Computed values

r2SCAN+rVV10 run on C10H12MnO4P in P-1 finished: n-type DOS effective mass = 7.2 m_e, conduction band effective density of states N_c at 300 K = 4.8e+20 per cm³, energy difference between the first and second conduction bands = 0.29 eV, valence-band density-of-states effective mass = 20 m_e, effective density of states in the valence band at 300 K = 2.2e+21 per cm³, energy separation ΔE to the next valence band = 0.38 eV
G0W0 with the Bethe-Salpeter equation (from r2SCAN) run on Mg3TeO6 in R-3 (remark: estimated for the indirect exciton, with the direct one at 5.72 eV) finished: calculated optical band gap (G0W0-BSE) = 5.47 eV
r2SCAN shifted to the HSE06 gap run on LaCu3Se3 in P-31m, trigonal finished: refractive index at 589 nm (E ⊥ c) = 3.45, real part of the refractive index for E ∥ c at 589 nm = 3.71
r2SCAN run on SrRu2As2 in I4/mmm, tetragonal finished: intensity reflection coefficient at 450 nm = 44 %, intensity reflection coefficient at 550 nm = 44 %, intensity reflection coefficient at 633 nm = 42 %, intensity reflection coefficient at 650 nm = 43 %
r2SCAN run on Sr2Ag2AsP in P-6m2, hexagonal finished: distance to the convex hull = 5 meV/atom, atomization energy per atom = 3.50 eV per atom, crystallographic density D_x = 5.70 g/cm^3
r2SCAN+rVV10 run on monoclinic NbSb2 (20-1) on a tetragonal TiAl (101) substrate finished: work per unit area to separate the interface into two free surfaces = 2.30 J/m², shortest nearest-neighbor distance across the interface = 2.65 Å, work function of NbSb2 minus that of TiAl = 0.40 eV
r2SCAN run on FeNi4Pt in Cmmm, orthorhombic finished: electronic density of states at the Fermi level N(E_F) = 0.65 per eV per atom
r2SCAN+rVV10 run on orthorhombic BaPd (010) on an orthorhombic Co2Si (100) substrate finished: work per unit area to separate the interface into two free surfaces = 1.99 J/m², shortest nearest-neighbor distance across the interface = 2.51 Å, work function of BaPd minus that of Co2Si = -1.88 eV
r2SCAN+rVV10 run on rhombohedral AgScO2 (0001) on an orthorhombic BaMgF4 (010) substrate finished: work per unit area to separate the interface into two free surfaces = 0.894 J/m², shortest nearest-neighbor distance across the interface = 2.36 Å, interfacial dipole energy = -1.08 eV
HSE06 run on GaN, vacancy-Cd pair (VN–CdGa) (remark: shallow levels aren't counted) finished: highest stable q = 2 e, minimum stable charge = 0 e
HSE06 with spin–orbit coupling run on AgCuHgSnTe4 in I-4, electrons finished: peak relaxation-time-normalized power factor at 300 K with S at least 100 μV K⁻¹ in absolute value = 3.4 ×10¹⁰ W/(m K² s)
r2SCAN run on CaYNiO4 in I4mm, tetragonal finished: θ_CW = 678 K
r2SCAN run on Y7Ga2Te2 in Imm2, orthorhombic finished: cell volume per atom = 28.0 Å³ per atom
r2SCAN run on Ti4ON3 in Pm-3m, cubic, neutral missing Ti atom (VTi), Ti-rich growth conditions, 3c site at fractional coordinates (0, 0.5, 0.5) finished: ΔE_f without atomic relaxation = 2.09 eV, Δμ_tot = 0.0 μ_B
r2SCAN run on Ta3GaC2 in P63/mmc, hexagonal finished: cell volume per atom = 13.1 Å³ per atom
r2SCAN+U run on Mn3WO6 in R-3, rhombohedral finished: compression modulus = 138 GPa
BEEF-vdW run on Ba5AuZn4 in P4/mmm, tetragonal, uniaxial ε_[100] = +1.5%, ε_⊥ = 0 finished: density of states within about 0.2 eV of the Fermi energy = 0.934 states/eV per atom
HSE06 run on PbMnPuO5 in C2/c, monoclinic finished: calculated band gap = 1.62 eV
r2SCAN+rVV10 run on C17H10N4O5 in C2/c finished: calculated smallest direct gap = 2.09 eV
r2SCAN run on Ba2GeN2 in Cmce, orthorhombic finished: ρλ along the worst axis = 763 ×10⁻¹⁶ Ω m²
OFR2 run on Ga2SnGeS6 in Fdd2 finished: a = 7.160 Å, b lattice parameter = 45.067 Å, c-axis lattice parameter = 11.730 Å; vs experimental value: a = 7.229, b = 45.366, c = 11.607 Å (298 K, diffraction, on the paper's own axes)
r2SCAN+rVV10 run on K4Pu3SbTe8 in R-3m, rhombohedral finished: E_form = -1.25 eV per atom
r2SCAN run on Y3Mg3IrCuZn in P-6, hexagonal finished: electronic density of states at the Fermi level N(E_F) = 0.88 per eV per atom
r2SCAN run on LaIn in Pmma, orthorhombic finished: free-carrier plasma frequency = 2.12 eV, Fermi-surface rms average of v_F = 3.83 ×10⁵ m/s, product of resistivity and mean free path = 44.6 ×10⁻¹⁶ Ω m², minimum plasma energy ħω_p = 2.00 eV, maximum plasma energy ħω_p = 2.35 eV, electrical resistivity times electron mean free path (ρ·λ) for transport along the best axis = 36.0 ×10⁻¹⁶ Ω m²
r2SCAN run on Ag2ZrTeO6 in Fm-3m finished: number of electrons in occupied 5p states per Te atom = 1.2, centre of gravity of the occupied Te 5p states with respect to the top of the valence band = -6.00 eV, number of electrons in occupied 2p states per O atom = 5.0, centre of gravity of the occupied O 2p states with respect to the top of the valence band = -2.74 eV
HSE06 run on La3AsO7 in Cmcm, orthorhombic finished: calculated smallest direct gap = 4.20 eV, calculated electronic band gap E_g with SOC included = 4.09 eV
MEAM (force field) run on Cr8Co in I4/mmm, tetragonal finished: Voigt–Reuss–Hill shear modulus = 103.8 GPa, Young's modulus (Voigt–Reuss–Hill average) = 262.9 GPa, elastic constant C11 = 294.6 GPa, elastic constant C12 = 128.8 GPa, elastic constant C13 = 124.7 GPa, elastic constant C33 = 346.0 GPa
r2SCAN with HSE06 band edges run on Cu2ZnSnSe3S in P1, Cu vacancy, site 1a at 0.3 0.76 0.53, in the growth that favours it most finished: E_f(q = 0, E_F = E_VBM) = 0.82 eV, E_f(q = -1, E_F = E_VBM) = 0.85 eV
r2SCAN+rVV10 run on amorphous Si85O9H6 at 2.171 g/cm³ (remark: a learned potential made the glass) finished: Young's modulus = 96.452 GPa, mean nearest-neighbour bond distance = 2.297 Å, per-atom formation energy = -0.119 eV per atom, mean normal stress (positive in compression) = -1.409 GPa
r2SCAN run on AgIrSbO6 in P-31c finished: Fermi-level DOS including spin-orbit effects = 0.26 per eV per atom
r2SCAN run on Y2Rh5Ge2Bi in P4/mbm, tetragonal finished: Fermi-level DOS including spin-orbit effects = 0.66 per eV per atom
r2SCAN run on SrFeRhSi2 in I-4m2 finished: Néel temperature = 205 K, mean-field transition temperature T_MF = 442 K, θ_CW = -717 K, magnon bandwidth = 196 meV, maximum magnon velocity v_max = 110 km s⁻¹